When CH3Cl3Sn (Pnma) is calculated with r2SCAN+rVV10, the V/N is 19.1 Å^3/atom. In the lab, it shows a volume of 20.38 Å³/atom (293 K, diffraction).